First-principles data

crystal; space group; case; functional; V/N [Å³ per atom]; experiment
ScIrTe; F-43m, #216; -; r2SCAN; 20.9; -
Ba2NH; R-3m, #166; biaxial ε∥ = -1%, (0001) plane; PBEsol; 22.9; unstrained Ba2NH (R-3m): volume = 23.97 Å³/atom (293 K, diffraction)
GaAu; P4/nmm; -; LDA; 16.7; GaAu (Pnma): volume = 17.14 Å³/atom (diffraction)
greenockite (CdS); -; -; LDA; 24.4; volume = 25.12 Å³/atom (diffraction)
Mg3Pd2AuH3; P2/m, #10; -; r2SCAN; 12.2; -
wurtzite AlN; -; -; r²SCAN+D4; 10.3; volume = 10.43 Å³/atom (diffraction)
LiFeSiO4; Pna21, #33; -; r²SCAN+U; 12.2; -
Rb3TlO3; P-1; -; PBE; 24.4; -
wurtzite ZnTe; P63mc; -; PBEsol; 28.0; volume = 27.59 Å³/atom (diffraction)
TiNbGe2; Cmmm; -; PET-OMAD-S (machine-learned potential); 16.1; -
Pt2TeSe3; P3m1; -; r2SCAN; 24.4; -
BaSn4O2(BO3)2; C2/c, #15; -; r2SCAN; 18.6; -